Simulation summary

Formula  Space group  Functional  Result  experiment
AgCN  R3m  r²SCAN and r²SCAN+rVV10  refractive index for light polarized perpendicular to the c axis 1.767; refractive index for polarisation parallel to the c-axis 2.138  refractive index 1.685 (at 589 nm, in the basal plane), refractive index 1.94 (trigonal, at 589 nm, along c)
spinel CdMn2O4  -  r2SCAN  mean combined spin moment of each Mn atom and the polarization it induces 3.93 μB  -